Simulation summary

crystal  symmetry  system  method  remark  result  experiment
NaMg2AlS4  I-42m  neutral Mg-on-Na antisite, 64-atom cell  HSE06  -  calculated largest energy gap near the Fermi level 4.271 eV; calculated energy gap between occupied and unoccupied states 0.000 eV  -
C20H14ClNO4  P-1  -  r2SCAN+rVV10  -  formation energy from the elements -0.19 eV atom⁻¹  -
VO  Pbcm  temperature: 300, grain: 2  Boltzmann equation in r2SCAN  without scattering by spins  κl,avg (300 K, phonon BTE, r2SCAN) 38.74 W m-1 K-1; r2SCAN BTE phonon thermal conductivity κph in the direction of poorest heat conduction at 300 K 33.21 W m-1 K-1; ratio of κL in the most conductive direction to that in the least conductive at 300 K (Boltzmann transport, r²SCAN) 1.46; average lattice thermal conductivity at 300 K for a grain size of 2 nm (BTE, r2SCAN) 2.45 W m-1 K-1  -
Sn2La5As  I4/mcm  -  r2SCAN  metallic, and in good metals electrons carry most of the heat  Pugh's ratio B/G 2.18; longitudinal speed of sound 3.30 km/s; sound velocity vT (shear mode) 1.76 km/s; mean acoustic wave velocity 1.96 km/s; ΘD 185 K; minimum lattice thermal conductivity 0.38 W m-1 K-1  -
W2TiCoS6  Cmcm  -  r2SCAN+rVV10  -  largest atomic magnetic moment 1.71 μB; energetic preference for ferromagnetism over the lowest-lying alternative ordering -73 meV per magnetic atom  -
RuMgLaRaO6  I-4  -  HSE06  -  calculated Eg (direct) 2.55 eV  -
MoSTe/WTeS bilayer  -  -  r2SCAN+rVV10  -  binding energy per unit area 18.3 meV Å⁻²; d_int 3.62 Å; interface dipole barrier -0.150 eV  -
Al2BeSi34C36  Cm  -  DD-r2SCANH  -  calculated electronic band gap 3.33 eV  -
FeSnF6·6H2O  R-3  -  r2SCAN+U+rVV10  -  volume 10.2 Å^3/atom  volume = 10.83 Å³/atom (diffraction)
amorphous Te-Se-Ge (19 at.% Se and 5 at.% Ge, balance Te)  -  -  r2SCAN+rVV10  a learned potential made the glass  vibrational specific heat (harmonic, T = 500 K) 0.214 J/g·K; vibrational specific heat (harmonic, T = 600 K) 0.214 J/g·K  -
Nb4RhS8  P63/mmc  -  r2SCAN  -  Rh-site Vzz 1.68 ×10²¹ V/m²; asymmetry parameter of the electric field gradient at Rh 0.00  -
lime (CaO)  -  -  r2SCAN  -  Bader partial charge averaged over Ca sites 1.52 e; Bader partial charge averaged over O sites -1.52 e  -
Ti3WSe8  P-6m2  -  vdW-DF2  -  volume 24.7 Å^3/atom  -
In2PaCl6  P21/c  -  r2SCAN+rVV10 shifted to the HSE06 gap  -  refractive index for 589 nm light polarised parallel to the b-axis 1.92; refractive index n for 589 nm light polarised at 8° to the c axis 1.93; principal refractive index at 589 nm (axis close to the bc-plane normal) 1.93  -
Ca2IrGa3  P63/mmc  -  r2SCAN  -  Ca-site Vzz 2.52 ×10²¹ V/m²; asymmetry parameter of the electric field gradient at Ca 0.00; magnitude of the Ca quadrupole coupling constant 2.49 MHz; Ca NQR frequency ν_NQR (highest line) 0.533 MHz; Ga-site Vzz -9.24 ×10²¹ V/m²; asymmetry parameter of the electric field gradient at Ga 0.16  -
Bi8Ge6O25  P1  -  derived from HSE06, and from the study of self-trapping (r2SCAN, with the carrier's self-interaction removed), with any spin-orbit correction  -  calculated conduction band minimum relative to the small hole polaron level, with any spin-orbit correction to Eg 1.44 eV  -
Sr2N(0001) surface  R-3m  outermost layer Sr, subsurface N  r2SCAN+rVV10  -  surface energy σ 0.46 J/m^2  -
ordered Ag3In0.2Ga0.8  P4/mmm  -  r2SCAN  -  Bader partial charge averaged over Ag sites -0.10 e; Bader partial charge averaged over In sites 0.44 e; Bader partial charge averaged over Ga sites 0.25 e  -
K3HP2O6F2(10-1) surface  Cc  -  r2SCAN  perhaps lowered by a distortion  surface energy σ 0.50 J/m^2  -
KNbF6  Fm-3m  -  r2SCAN  -  min. optical phonon freq. at Γ (imag. as negative) -28.61 cm-1  -
MgMnSi2O6  C2/c  -  r2SCAN+U  -  ΔE_hull 33 meV atom⁻¹; ρ 3.36 g/cc  MgMnSi2O6 (kanoite, P21/c): density = 3.66 g/cm³
Pt9Mg2Y  P4/mmm  -  r2SCAN  -  Re εr at 633 nm wavelength 2.4; imaginary permittivity ε″ at 633 nm 23  -
Ga3MnMg2  Cmcm  -  PBEsol+DMFT at 600 K with a fixed double counting  -  DMFT magnetic-ion character of the band-edge states (lesser of the two edge values, 0 if there is no gap or a broad band defines it) 0.00 %; DMFT lasting moment m averaged over the Mn sites 2.02 μB  -
WNbSr2O5N  Pmmm  wavelength: 633, thickness: 10  r2SCAN  -  lowest plasma energy ħω_p over all polarisations 2.73 eV; principal plasma energy ratio ħω_p,mid/ħω_p,max 0.90; energy width ΔE of the transparent range above the lowest plasmon resonance 0.78 eV; reflectance at 633 nm 80 %; plasmonic figure of merit −ε′/ε″ at 633 nm 4.01; CIELAB L* 67  -